Calculated properties

compound  space group  functional  result  expt.
tetragonal MgNi4Sn6  I-42m  r²SCAN  energy above hull 89 meV/atom; cohesive energy 3.73 eV/atom; states at Fermi level 0.41 per eV per atom; unenhanced Sommerfeld coefficient 10.7 mJ/(mol K²); density 7.69 g/cm³; formation energy with spin-orbit coupling -0.097 eV/atom  -
tetragonal BaLaRu2Ge2  P4mm  PBEsol+DMFT  electronic heat capacity coefficient γ 8.754 mJ/(mol K²)  -
orthorhombic CaNi6Sn6  Immm  r²SCAN  energy above hull 73 meV/atom; cohesive energy 4.05 eV/atom; states at Fermi level 0.59 per eV per atom; unenhanced Sommerfeld coefficient 18.1 mJ/(mol K²); density 8.53 g/cm³; formation energy with spin-orbit coupling -0.232 eV/atom  -
stannite Cu2ZnSnS4  -  r²SCAN  isochoric heat capacity (50 K) 56.0 J/(mol K); isochoric heat capacity (100 K) 110.4 J/(mol K); isochoric heat capacity (200 K) 164.0 J/(mol K); isochoric heat capacity (298 K) 181.6 J/(mol K); isochoric heat capacity (600 K) 195.2 J/(mol K); isochoric heat capacity (1000 K) 197.6 J/(mol K)  Cu2ZnSnS4 (I-4): heat capacity 190 J/(mol K) (polycrystal, 295 K, relaxation calorimetry)
La4BiSbAs2  P2/m  r²SCAN+rVV10  energy above hull 20 meV/atom; cohesive energy 5.15 eV/atom; states at Fermi level 0.06 per eV per atom; unenhanced Sommerfeld coefficient 1.20 mJ/(mol K²); density 6.65 g/cm³; formation energy with spin-orbit coupling -1.606 eV/atom  -
orthorhombic CsSCN  Pnma  r²SCAN+rVV10  isochoric heat capacity (50 K) 40.4 J/(mol K); isochoric heat capacity (100 K) 57.6 J/(mol K); isochoric heat capacity (200 K) 71.2 J/(mol K); isochoric heat capacity (298 K) 78.4 J/(mol K); isochoric heat capacity (600 K) 88.8 J/(mol K); isochoric heat capacity (1000 K) 94.0 J/(mol K)  -
triclinic Cu2CoFe3(PO4)6  P1  r²SCAN+U  energy above hull 96 meV/atom; states at Fermi level 0.21 per eV per atom; unenhanced Sommerfeld coefficient 18.4 mJ/(mol K²); density 3.56 g/cm³  -
Sr5LaIn6  Cmmm  r²SCAN  energy above hull 26 meV/atom; cohesive energy 2.83 eV/atom; states at Fermi level 0.54 per eV per atom; unenhanced Sommerfeld coefficient 15.2 mJ/(mol K²); density 5.31 g/cm³  -
Y3Zn8Ga3  Immm  r²SCAN  energy above hull 54 meV/atom; cohesive energy 2.77 eV/atom; states at Fermi level 0.35 per eV per atom; unenhanced Sommerfeld coefficient 11.5 mJ/(mol K²); density 6.67 g/cm³  -
tetragonal WRu4Al3  I4/mmm  PBEsol+DMFT  electronic heat capacity coefficient γ 5.712 mJ/(mol K²)  -
hexagonal MgNi6As4  P-6m2  r²SCAN  energy above hull 41 meV/atom; cohesive energy 4.04 eV/atom; states at Fermi level 0.51 per eV per atom; unenhanced Sommerfeld coefficient 13.2 mJ/(mol K²); density 7.66 g/cm³  -
cubic Ti6CSb2  Fm-3m  PBEsol+DMFT  electronic heat capacity coefficient γ 34.560 mJ/(mol K²)  -